With r2SCAN+D3(BJ), we obtain for carbon dioxide phase I a V/N of 13.8 Å^3/atom. In the lab, it shows a volume of 14.82 Å³/atom (150 K, diffraction).
Calculations on a C-on-P substitution (C_P) in ordered Ga0.5Al0.5P in R3m (3a site, fractional coordinates 0, 0, 0.12, growth limit where the defect forms most readily) with r2SCAN with HSE06 band edges yield a formation energy E_f of the defect with charge -1 for a Fermi level at the top of the valence band of 2.16 eV.
With r2SCAN+rVV10, we obtain for Ibam Ba2ZnSb2(010) on R-3m Ca2PI(0001) a separation work of 0.27 J/m², a smallest cross-interface atomic separation of 3.55 Å and an interfacial dipole of -0.20 eV.
Calculations on LiCu3Ni2Ge2S8 in P2 with DFT-r2SCAN yield a crystallographic density D_x of 4.08 g/cm³ and a cohesive energy E_c of 3.90 eV/atom.
Calculations on PbTi2O5 in Pmmn with DFT-HSE06 yield an electronic contribution to the dielectric constant of 4.50, an optical index n of 2.12, a birefringence magnitude of 0.054, a reflectance R (hν < E_g) of 0.129 and an electronic polarizability of 14.1 Å³ per formula unit.
Calculations on a (041)-oriented surface of TiTe5 in Cmcm (top layer Te, then Te, a half-occupied layer of Ti, Te, 2 Te, Te and 2 Te) with r2SCAN+rVV10 yield a surface energy σ of 0.25 J/m².
Calculations on a (011)-oriented surface of SrSnO3 (strontium stannate) in Imma (top layer O, then Sn, from the bulk band edges) with DFT-HSE06 yield a VBM depth below vacuum of 8.55 eV. Measurements on SrSnO3 (Pnma) find a surface ionisation energy of 8.024 eV (film, 11 nm, in situ UPS).
With DFT-r2SCAN, we obtain for FeCoP in P-62m a reflectance at a wavelength of 450 nm of 50 %, a reflectance at a wavelength of 550 nm of 52 %, a reflectance at a wavelength of 633 nm of 58 % and a reflectance at a wavelength of 650 nm of 59 %.
Calculations on the TiAl/CdS (0001) metal-semiconductor junction with r2SCAN with HSE06 band edges (remark: this method failed a lab check: a barrier's change between two contacts on one III–V crystal; this method failed a lab check: a barrier's change between two nitrides or other such compounds on Si or Ge) yield an electron injection barrier of -0.341 eV and a hole injection barrier of 2.50 eV.
With r2SCAN+U, we obtain for Sr3MnSn2O9 in P-3m1 an E_above_hull of 42 meV atom⁻¹, a crystallographic density D_x of 6.17 g/cm³ and a formation energy per atom including spin-orbit coupling of -2.518 eV/atom.
Calculations on Ag2CuFeO4 in P2/m with r2SCAN+U yield an elastic tensor component C44 of 11.9 GPa, an elastic tensor component C55 of 11.8 GPa, an elastic tensor component C66 of 67.3 GPa, an elastic tensor component C15 of 0.3 GPa, an elastic tensor component C25 of 0.1 GPa and an elastic tensor component C35 of 0.3 GPa.
With DFT-r2SCAN, we obtain for NbMoCN in R3m (P = 10 GPa) an average DOS within approximately ±0.2 eV of the Fermi level of 0.361 states/eV per atom and a ⟨v_F⟩ of 5.551 10⁵ m/s.
Calculations on a Si-on-In substitution (Si_In) (site 2 of 3) in Ca2AgIn8 in P4/mmm (on 1 of 32 sublattice sites) with DFT (LDA) yield an average DOS within approximately ±0.4 eV of the Fermi level of 0.444 states/eV per atom.
Calculations on InS (indium monosulfide) in R-3m (T/K = 600) with r2SCAN+rVV10 yield a 50% thermal conductivity accumulation frequency of 50 1/cm and a 90% thermal conductivity accumulation frequency of 95 1/cm.
With DFT-r2SCAN, we obtain for La3BiO7 in Cmcm an electron polaron coupling constant α of 2.76, a binding energy of the electron polaron of 142 meV, an electron polaron mass of 1.3 m_0, an α_h of 4.74, a hole-polaron binding energy E_b of 257 meV and an average LO phonon energy of 50 meV.
Calculations on GaGeAsS in P3m1 with r2SCAN+rVV10 yield an effective mass of electrons of 0.29 m_0.
With DFT-r2SCAN, we obtain for argyrodite (Ag8GeS6) a unit-cell parameter a of 15.201 Å, a unit cell dimension b of 7.482 Å and a cell parameter along the c axis of 10.625 Å. When Ag8GeS6 (Pna21) is measured, a = 15.147, b = 7.469, c = 10.584 Å (powder X-ray diffraction, on the paper's own axes).
With DFT-PBEsol, we obtain for Pb3SnS4 in C2/m (C2/m chemical order, 46% hetero-pairs) an energy difference ΔE with respect to the C2/m arrangement having 42% dissimilar-atom pairs of 0.123 meV atom⁻¹.
Calculations on MgBe2S3 in Cmc21 with Slack's formula on r2SCAN+rVV10's elastic constants yield a κ_lat at 300 K from Slack's equation of 7.4 W/m·K.
Calculations on ZrAs2O5 in C2/m with r2SCAN+rVV10 yield a net spin moment of 0.00 Bohr magnetons per atom.
Calculations on kieserite-type ZnSeO4·H2O with DFT-r2SCAN yield a H quadrupolar coupling constant C_Q (absolute value) of 0.215 MHz, a frequency of the uppermost H NQR line of 0.165 MHz, an electric field gradient V_zz at Se of -2.08 ×10²¹ V/m² and an asymmetry parameter η of the Se EFG tensor of 0.78.
Calculations on LaBeSbO5 in C2/c with DFT-r2SCAN yield a V/N of 12.2 Å^3/atom.
With DFT-r2SCAN, we obtain for Hf3Se in Cmcm a reflectance at a wavelength of 450 nm of 49 %, a reflectance at a wavelength of 550 nm of 55 %, a reflectance at a wavelength of 633 nm of 56 % and a reflectance at a wavelength of 650 nm of 57 %.
Calculations on CsTlGeI4 in I4mm with r2SCAN with spin–orbit coupling yield a valence-band spin-splitting energy of 0.00 meV, a spin splitting of the conduction band of 0.00 meV and a spin-splitting strength α in the conduction band of 0.30 eV Å.